Crystal, Space group, System, expt., Method, Remark, Result
NaRuCl5, C2/c, -, -, r2SCAN+rVV10, -, electron DOS mass m_de 16 m₀; effective DOS N_c (T = 300 K) 1.6e+21 cm^-3; splitting between the lowest CB and the next like-spin CB 0.00 eV; hole eff. mass 6.0 m₀; density-of-states mass m_d* for holes 7.1 m₀; effective DOS N_v (T = 300 K) 4.8e+20 cm^-3
C18H8B2N4S4, P-1, -, -, r2SCAN+rVV10, -, "bulk modulus divided by modulus of rigidity 1.73; longitudinal elastic wave velocity (v_l) 3.82 km s⁻¹; shear wave velocity 2.18 km s⁻¹; Debye velocity 2.43 km s⁻¹; θ_D 312 K; κ_ph,min 0.85 W/m-K"
Rh2IrGa4, Cmmm, -, -, r2SCAN, -, mean atoms-in-molecules (AIM) basin volume for Rh 17.0 Å3; mean atoms-in-molecules (AIM) basin volume for Ir 20.4 Å3; mean atoms-in-molecules (AIM) basin volume for Ga 12.6 Å3
ScRuAs, P-62m, -, -, r2SCAN, -, scandium electric field gradient (V_zz) -1.48 ×10²¹ V/m²; Sc-site field-gradient asymmetry parameter 0.69; absolute value of eQV_zz/h at the scandium nucleus 7.88 MHz; max. NQR freq. (Sc) 1.60 MHz; ruthenium electric field gradient (V_zz) -1.47 ×10²¹ V/m²; Ru-site field-gradient asymmetry parameter 0.71
monoclinic Be2Cl3I, Cm, -, -, HSE06+BSE, -, lowest direct exciton binding energy 1.879 eV; lowest dipole-allowed exciton energy 5.410 eV; refractive index at λ = 589 nm from the Bethe–Salpeter equation 1.817
triclinic BaPuO4(OH)·H2O, P-1, -, -, r2SCAN+U, -, formation energy from the elements -2.06 eV/atom
monoclinic ScGaAl2N4, C2/m, -, -, HSE12s, -, computed minimum direct band gap 3.530 eV
orthorhombic SrCa(CO3)2, Pmc21, -, -, r2SCAN, -, elastic modulus c11 139 GPa; elastic modulus c12 26.9 GPa; elastic modulus c13 66.6 GPa; elastic modulus c22 154 GPa; elastic modulus c23 53.4 GPa; elastic modulus c33 104 GPa
CSe2, P42/mnm, at 2 GPa, -, HSE06+D3, -, average volume per atom 26.5 Å³ per atom
tetragonal HfTiB4, I-4m2, "Nb_Ti, 1 in 9", -, r2SCAN, -, "length of lattice vector a 3.207 Å; unit-cell parameter c 10.77 Å; doped-site bond distance d_avg, averaged over the 12 nearest neighbours 2.433 Å; change in average atomic volume 0.331 %"
monoclinic BaMnFe3O7, C2, -, -, HSE06, -, total magnetic moment per atom 0.00 μ_B/atom
monoclinic LiVF6, C2/m, +2.4% uniaxial strain along [001], -, r2SCAN, doubtful: two programs disagree under PBEsol, length of lattice vector a 9.063 Å; b 5.316 Å; unit-cell parameter c 5.284 Å; mean lateral strain ε_lat -0.107 %
triclinic Fe2Ti3P6O24Te, P1, -, -, HSE06, -, computed E_g^dir 1.68 eV; computed energy gap including spin-orbit interaction 1.66 eV
orthorhombic Mg4NiGa3, Pmm2, -, -, r2SCAN, -, elastic modulus c44 60.1 GPa; elastic modulus c55 19.4 GPa; elastic modulus c66 37.5 GPa
tetragonal WMo2Ni2, I4mm, "-2.4% uniaxial strain along [001], other dimensions held", -, r2SCAN+rVV10, -, N(E) within ~0.2 eV of E_F 0.296 states/eV per atom
Tl3Mn2SbSe6, C2/m, -, -, r2SCAN+rVV10, -, volume magnetization μ_0M 0.32 T; spin polarization at E_F 88 %
Cs2Sn(NH2)6, P-3, -, -, r2SCAN+rVV10, -, F_vib including zero-point energy at 50 K 199 meV per atom; F_vib including zero-point energy at 100 K 197 meV per atom; F_vib including zero-point energy at 200 K 189 meV per atom; F_vib including zero-point energy at 298 K 175 meV per atom; F_vib including zero-point energy at 600 K 108 meV per atom; F_vib including zero-point energy at 1000 K -23 meV per atom
cubic Mg4Se3S, Pm-3m, -, -, r2SCAN, without LO-TO splitting, maximum zone-center phonon frequency (no LO-TO splitting) 237 1/cm
(10-12)-oriented trigonal Ca2VO3 surface, P-3m1, "terminated by Ca2VO3 over Ca2VO3, from the bulk band edges", -, r2SCAN+U, -, E_vac − E_CBM -0.29 eV
BaRhZn2, R-3m, -, -, PBEsol, -, N(E) within ~0.2 eV of E_F 0.546 states/eV per atom; modulus of rigidity (Hill average) 16.08 GPa; Hill Young's modulus E_H 44.35 GPa; C11 128.9 GPa; C12 64.41 GPa; C13 24.94 GPa
Hf3Se2, I4/mmm, -, -, rev-vdW-DF2, -, computed energy gap of a single layer in vacuum 0.00 eV
cubic K2NaMoF6, Fm-3m, -, -, r2SCAN+U, -, effective DOS N_v (T = 300 K) 2e+21 cm^-3; splitting between the top valence band and the next same-spin band 0.00 eV
(110)-oriented orthorhombic V2MoSi surface, Ama2, 7.7 Å film, -, PET-MAD-S 1.6 (machine-learned potential), -, surface energy γ 2.85 J m⁻²
BaSrAuP, F-43m, -, -, r2SCAN+rVV10 and r2SCAN, -, elastic modulus c11 98.7 GPa; elastic modulus c12 21.6 GPa; elastic modulus c44 19.8 GPa
Zr5Co6Zn, Immm, -, -, r2SCAN, -, local magnetic moment on Zn -0.04 Bohr magnetons
9R-ZnS, R3m, -, "ZnS (4-layer polytype, P63mc): volume 19.81 Å³/atom (diffraction)", SG4, -, average volume per atom 19.2 Å³ per atom
ZnSnSb2, I-42d, -, band gap 0.4 eV (chalcopyrite), GW (G0W0 from HSE06), -, computed E_g^dir 0.63 eV; quasiparticle weight at the valence band maximum 0.76; quasiparticle renormalization factor Z at the CBM 0.77
trigonal CsCuTcBr6, P312, -, -, r2SCAN+rVV10, -, total magnetic moment per atom 0.00 μ_B/atom
tetragonal Sn4CdTe5, I4/m, -, -, PBEsol, -, average volume per atom 30.2 Å³ per atom
2H-CuScO2, -, Cu_Sc, -, r2SCAN with HSE06 band edges, -, (-/2-) charge transition level above the VBM 2.25 eV; (-/2-) charge transition level below the CBM 1.41 eV; (2-/4-) charge transition level above the VBM 3.15 eV; (2-/4-) charge transition level below the CBM 0.51 eV
triclinic Tl2SiS3, P-1, "Si_S, site 2i at 0.48 0.75 1.0", -, HSE06, -, (2+/0) charge transition level above the VBM 0.81 eV; (2+/0) charge transition level below the CBM 1.83 eV; acceptor ionization energy (0/-) 1.60 eV; (0/-) charge transition level below the CBM 1.04 eV; (-/2-) charge transition level above the VBM 1.82 eV; (-/2-) charge transition level below the CBM 0.82 eV
tetragonal Ba2Mn3Sb2O2, I4/mmm, "Ba_Mn + Mn_Ba antisite pair, charge: 0", -, r2SCAN, "ends as another defect, in which an exchanged atom lies far from the site that it was given", ΔE for site exchange of a nearby atom pair 2.03 eV